TiSTe [P-6m2], at 3 GPa
functional: HSE06+D3(BJ)
calculated band gap: 0.0 eV

r-boron nitride [R3m, No. 160], ε<sub>biax</sub> = +1.5% in the (0001) plane
functional: r2SCAN+rVV10
calculated band gap: 4.5 eV
experiment: unstrained BN (3-layer polytype, R3m): optical gap = 5.95 eV (8 K, micro-photoluminescence)